According to r2SCAN meta-GGA, NiRu2 in Cmcm has a plasma frequency of 4.40 eV, a rms Fermi velocity of 2.84 ×10⁵ m/s, a resistivity times mean free path of 8.00 ×10⁻¹⁶ Ω m², a lowest plasma frequency of 3.79 eV, a highest plasma frequency of 5.25 eV and a resistivity times mean free path along best axis of 5.60 ×10⁻¹⁶ Ω m².
At the r2SCAN+U level, Li5Ni5Co2O12 in C2 shows a nearest neighbours (Co–O) of 1.89 Å, a nearest neighbours (Ni–O) of 1.93 Å and a nearest neighbours (Li–O) of 2.00 Å.
At the r2SCAN+rVV10 level, Sc3Te4 in R3m shows an electrons per atom (filled shells, Sc 3d) of 1.8, a band centre from the Fermi level (filled shells, Sc 3d) of -2.95 eV, an electrons per atom (filled shells, Te 5s) of 1.8, a band centre from the Fermi level (filled shells, Te 5s) of -11.85 eV, an electrons per atom (filled shells, Te 5p) of 4.6 and a band centre from the Fermi level (filled shells, Te 5p) of -3.47 eV.
At the r2SCAN meta-GGA level, NiPd4Cu5 in P4/mmm shows a net moment of 0.07 μB/atom.
At the r2SCAN+U level, ScZrV2O6 in P1 shows a mean phonon frequency (Sc) of 277 cm-1, a mean phonon frequency (Zr) of 212 cm-1, a mean phonon frequency (V) of 276 cm-1 and a mean phonon frequency (O) of 434 cm-1.
At the r2SCAN meta-GGA level, ScVRu2 in P4/mmm shows an interband ε2 (3 eV) of 28 and an interband ε2 (5 eV) of 13.
At the r2SCAN+rVV10 level, cubic CsFeO2 (remark: not the ground state) shows a largest spin moment on one atom of 3.869 μB. Experiment gives CsFeO2 (Pbca) an ordered moment of 3.9 μB (for Fe, neutron powder diffraction).
According to HSE06 hybrid DFT, Rb3CeSc2S6 in C2/m has a computed band gap of 2.66 eV.
According to r2SCAN+D4, 1T-ZrTe2 in P-3m1 (wavelength: 705, thickness: 10) (remark: only rough, in a semimetal) has a ratio of the second-greatest to the greatest of the three principal plasma energies of 1.
According to r2SCAN meta-GGA, Sc6Cu5Si in Cmmm has a reflectance (450 nm) of 36 %, a reflectance (550 nm) of 40 %, a reflectance (633 nm) of 46 % and a reflectance (650 nm) of 46 %.
At the r2SCANh level, AgAuS in P2_1/m (under biaxial strain of -1% in the (100) plane) shows a computed band gap of 0.94 eV.
According to r2SCAN with HSE06 band edges, Cd_i in Mg5CdO6 in C2/m has a unpaired electrons (charge +2) of 0.00, a unpaired electrons (charge +1) of 1 and a unpaired electrons (charge 0) of 0.00.
According to r2SCAN+rVV10, VSe2 in Fmm2 has a field gradient Vzz (V) of -5.49 ×10²¹ V/m², a field gradient's asymmetry (V) of 0.02, a quadrupole coupling size (V) of 6.90 MHz, a highest NQR line (V) of 1.48 MHz, a field gradient Vzz (Se) of -9.88 ×10²¹ V/m² and a field gradient's asymmetry (Se) of 0.02.
According to HSE06 hybrid DFT, O_i in melt-quenched amorphous La2Hf2O7 (averaged over sites, EF = E_VBM, relative to O2 molecules) (remark: this method failed its lab check; a learned potential made the glass) has a formation energy (charge +1) of -0.54 eV, a formation energy (charge 0) of 0.19 eV, a formation energy (charge -1) of 2.41 eV and a formation energy (charge -2) of 3.69 eV.
According to DFT-LDA, coloradoite (HgTe) (under biaxial strain of -1.5% in the (001) plane) has a lowest optical phonon at the zone centre (negative if imaginary) of 117.9 cm⁻¹.
At the DD-RSH-CAM level, C7H7NO2S4 in P2_1/c shows a computed band gap of 3.39 eV.
At the r2SCAN with HSE06 band edges level, F on O's site in ZrP2O7 in Pnnm (site 8h at 0.2 0.93 0.27) (remark: The perfect crystal gains by a distortion that a defect or a carrier set off in another calculation, so it is probably unstable at 0 K, and these numbers are for the undistorted form) shows a transition level above valence band (+1/-1) of 4.00 eV and a transition level below conduction band (+1/-1) of 2.07 eV.
At the PET-OMat-S (machine-learned potential) level, AgCoCu2Al6 in P3m1 shows a volume of 15.3 Å³/atom.
According to r2SCAN+rVV10, Au2SnBi in Pmmn has a width of hyperbolic range of 0.00 eV and a mean interband ε2 from 800 to 2500 nm of 49.
At the r2SCAN meta-GGA level, La2Mg6Ga3 in P-62m shows a reflectance (450 nm) of 55 %, a reflectance (550 nm) of 58 %, a reflectance (633 nm) of 60 % and a reflectance (650 nm) of 60 %.
At the r2SCAN+rVV10 level, Ir(111) in contact with Al2O3(100) (β-gallia structure) (remark: this method failed a lab check: a work of adhesion's change between two substrates) shows a work of separation of 0.70 J/m², a work of adhesion (at most twice the metal's surface energy) of 0.70 J/m² and a contact angle of 139 degrees.
According to SCAN, LiNbO3-type MgTiO3 in R3c (-1.5% uniaxial strain along [0001]) has an energy relative to the unstrained cell of 1.851 meV/atom and a uniaxial stress, positive in tension of -3.812 GPa.
According to r2SCAN meta-GGA, Ta2Cu in I4/mcm has a resistivity times mean free path along worst axis of 15.3 ×10⁻¹⁶ Ω m².
According to r2SCAN meta-GGA, Na2MgHgF6 in R3 (+1% uniaxial deformation along [1-100], cell otherwise fixed) has a static permittivity of 6.5.